First-principles data

Calculations on rhodium zirconium oxide (Rh2Zr2O7) (space group Fd-3m, No. 227) with r²SCAN yield a theoretical density of 6.91 g/cm^3, a formation energy ΔEcp relative to the most competing phases of 79 meV atom⁻¹ and a cohesive energy of the solid of 6.20 eV/atom.
Calculations on intermetallic Nb3Ga2 (space group P4/mbm, No. 127) with r²SCAN yield an rms displacement of Nb along c at 298 K of 0.058 Å, a √⟨u_⊥c²⟩ of Nb at 298 K of 0.062 Å, an rms displacement of Ga along c at 298 K of 0.066 Å and a √⟨u_⊥c²⟩ of Ga at 298 K of 0.060 Å.
With r²SCAN, we obtain for Lu3Cu3Ga8 (space group Immm) an elastic modulus c44 of 78.2 GPa, an elastic modulus c55 of 67.2 GPa and an elastic modulus c66 of 58.9 GPa.
Calculations on hafnium tantalum aluminum zirconium oxide glass (Hf0.37Ta0.31Al0.25Zr0.07O2.03) with r²SCAN with HSE06's shift (remark: a learned potential made the glass) yield a theoretical Tauc-plot optical bandgap of 4.91 eV and an optical constant n at 633 nm of 2.000.
With SevenNet-0 (machine-learned potential), we obtain for intermetallic Ni2Cu4Al9 (space group P-3m1, No. 164) an average volume per atom of 14.5 Å3/atom.
Calculations on YMg2Cu9 (space group P63/mmc) with r²SCAN yield a Drude plasma energy ħΩ_p of 4.66 eV, an rms band velocity at the Fermi level of 5.31 ×10⁵ m/s, a product of resistivity and mean free path of 13.3 ×10⁻¹⁶ Ω m², a lowest Drude plasma frequency of 3.63 eV, a largest principal plasma frequency of 6.24 eV and a ρ × λ (best axis) of 7.91 ×10⁻¹⁶ Ω m².
With GGA-PBEsol, we obtain for a (11-20)-oriented surface of indium gallium arsenide (InGaAs2) (space group R-3m, No. 166) (9.6 Å thick film) a DOS near EF (about ±0.2 eV) of 0.212 states/eV per atom.
Calculations on rhombohedral antimony telluride (uniaxial strain ∥ [1-100]: +1.6%) with HSE06+D3(BJ) yield an average volume per atom of 30.4 Å3/atom. Measurements on unstrained Sb2Te3 (R-3m) find a volume of 31.97 Å³/atom (302 K, diffraction).
Calculations on Sc3Rh7P4 (space group C2/m) with r²SCAN yield a volume-normalized absorption cross section of a small nanosphere in water (400–700 nm) of 13 μm²/μm³ and a volume-normalized absorption cross section of a small nanosphere in water (700–1350 nm) of 4.6 μm²/μm³.
Calculations on intermetallic Rh2AuIn4 (space group R-3m, No. 166) with r²SCAN yield a lightness in the CIE L*a*b* color space of 83, a CIELAB a* of -3, a b* value of 6 and a C* value in CIELAB color space of 7.
Calculations on Hf2GeSiO8 (space group P-4m2, No. 115) ((001)-plane biaxial strain: +1.5%, cell clamped out of plane) with DFT-LDA yield a me* of 0.61 m0.
Calculations on TiAsO3 (space group P-1, No. 2) with r²SCAN+U+rVV10 (remark: the magnetic order is undecided) yield a total magnetic moment per atom of 0.20 Bohr magnetons per atom.
With r²SCAN, we obtain for barium aluminum phosphide (Ba3Al2P4) (space group Pnma, No. 62) a total magnetic moment per atom of 0.00 Bohr magnetons per atom.
With r²SCAN, we obtain for silver magnesium selenide (AgMg5Se6) (space group C2/m, No. 12) an Ag 4d PDOS at EF (states/eV/Ag atom) of 0.76 and a Se 4p PDOS at EF (states/eV/Se atom) of 0.71.
Calculations on intermetallic Ti4IrBi2 (space group I4/mcm, No. 140) with r²SCAN yield a Drude plasma energy ħΩ_p of 1.57 eV, an rms band velocity at the Fermi level of 2.30 ×10⁵ m/s, a product of resistivity and mean free path of 48.3 ×10⁻¹⁶ Ω m², a lowest Drude plasma frequency of 0.98 eV, a largest principal plasma frequency of 2.33 eV and a ρ × λ (best axis) of 21.3 ×10⁻¹⁶ Ω m².
With r²SCAN, we obtain for silver bismuth palladium sulfide (AgBiPdS3) (space group P2_12_12_1, No. 19) a band-gap shift per unit pressure of 51.4 meV/GPa, a theoretical ∂Eg/∂(ln V) of -1.54 eV, a theoretical volume deformation potential of the minimum direct band gap of -1.61 eV and a bulk modulus of elasticity of 29.9 GPa.
With rVV10, we obtain for Hf2WSSe5 (space group P3m1) a DOS near EF (about ±0.2 eV) of 0.252 states/eV per atom, a Voigt–Reuss–Hill shear modulus of 26.09 GPa, an E_VRH of 63.91 GPa, an elastic modulus C11 of 117.2 GPa, an elastic modulus C12 of 22.47 GPa and an elastic modulus C13 of 13.28 GPa.
With r²SCAN+rVV10, we obtain for C14H11LiO4 (space group P-1, No. 2) a Vzz at the Li nucleus of 0.026 ×10²¹ V/m², a Li quadrupolar asymmetry parameter ηQ of 0.83, a modulus of the lithium nuclear quadrupole coupling e²Qq/h of 0.025 MHz and a highest zero-field quadrupole resonance frequency of the Li nuclei of 0.014 MHz.
With r²SCAN, we obtain for scandium iron antimonide (Sc12Fe6Sb) (space group Im-3, No. 204) an average volume per atom of 19.8 Å3/atom.
With r²SCAN+rVV10, we obtain for SnGe2Se6 (space group C2/c) an elastic modulus c44 of 16.1 GPa, an elastic modulus c55 of 16.5 GPa, an elastic modulus c66 of 27.1 GPa, an elastic modulus c15 of 9.6 GPa, an elastic modulus c25 of 3.2 GPa and an elastic modulus c35 of -3.3 GPa.
With r²SCAN+rVV10, we obtain for a (21-30)-oriented surface of yttrium indium nitride (Y4InN3) (space group P6_3/mmc, No. 194) an E_vac − EF of 2.61 eV.
Calculations on iron titanium nitride (FeTiN2) (space group R-3m, No. 166) (non-spin-polarized) with r²SCAN yield an average volume per atom of 8.6 Å3/atom.
With r²SCAN+U, we obtain for sodium thallium nickel oxide (Na3Tl2NiO6) (space group C2/m, No. 12) a Vzz at the Tl nucleus of 13.6 ×10²¹ V/m², a Tl quadrupolar asymmetry parameter ηQ of 0.81, a Vzz at the Ni nucleus of 5.03 ×10²¹ V/m², a Ni quadrupolar asymmetry parameter ηQ of 0.03, a modulus of the nickel nuclear quadrupole coupling e²Qq/h of 19.7 MHz and a highest zero-field quadrupole resonance frequency of the Ni nuclei of 9.86 MHz.
With HSE, we obtain for 6H-silicon carbide (space group P6_3mc, No. 186) (applied [1-100]–[11-20] shear of +1.5%) a me* of 0.51 m0. Measurements on unstrained SiC (6H, P63mc) find an electron mass of 0.69 m_e.
Calculations on Sc3BiSbTe (space group P2/m) (1 + 1 superlattice) with PET-OMAD-S (machine-learned potential) yield a formation energy from the elements of -1.00 eV/atom.
Calculations on the (100) surface of Ba2CoB2O6 (space group C2/m) (12.5 Å film) with TASK (remark: not the ground state) yield a total magnetic moment per atom of 0.27 Bohr magnetons per atom.
With AM05, we obtain for palladium platinum germanide (Pd5PtGe3) (space group Amm2, No. 38) (remark: doubtful: it includes the strain energy of another functional's geometry) a mixing energy relative to Pt2Ge and Pd2Ge in the P-62m structure of -11.97 meV atom⁻¹.
Calculations on SrCrO4B (space group Pnma, No. 62) with r²SCAN+U yield a formation energy from the elements of -2.81 eV/atom.
With r²SCAN+rVV10, we obtain for silicon monoselenide (SiSe) (space group C2, No. 5) a Drude plasma energy ħΩ_p of 0.49 eV, an rms band velocity at the Fermi level of 2.85 ×10⁵ m/s, a product of resistivity and mean free path of 618 ×10⁻¹⁶ Ω m², a lowest Drude plasma frequency of 0.27 eV, a largest principal plasma frequency of 0.59 eV and a ρ × λ (best axis) of 425 ×10⁻¹⁶ Ω m².
With r²SCAN, we obtain for intermetallic Pu2Pd2In (space group P4/mbm, No. 127) an rms displacement of Pu along c at 298 K of 0.089 Å, a √⟨u_⊥c²⟩ of Pu at 298 K of 0.098 Å, an rms displacement of Pd along c at 298 K of 0.110 Å, a √⟨u_⊥c²⟩ of Pd at 298 K of 0.106 Å, an rms displacement of In along c at 298 K of 0.125 Å and a √⟨u_⊥c²⟩ of In at 298 K of 0.096 Å.
With r²SCAN+rVV10, we obtain for Ag2BaGeTeSe3 (space group P1, No. 1) an elastic modulus c11 of 50.6 GPa, an elastic modulus c12 of 28.5 GPa, an elastic modulus c13 of 24.5 GPa, an elastic modulus c22 of 51.7 GPa, an elastic modulus c23 of 29.1 GPa and an elastic modulus c33 of 72.6 GPa.
Calculations on terbium nitride (TbN) (space group Fm-3m, No. 225) with r²SCAN yield a shear modulus of elasticity of 129 GPa, an E of 310 GPa, a ν of 0.20, a theoretical density of 9.61 g/cm^3, a bulk modulus of elasticity of 171 GPa and a Ranganathan–Ostoja-Starzewski anisotropy index of 0.01. In the lab, TbN (Fm-3m) shows a density of 9.55 g/cm³ (cubic, 298 K) and a bulk modulus of 176 GPa (high-pressure X-ray powder diffraction to 43 GPa).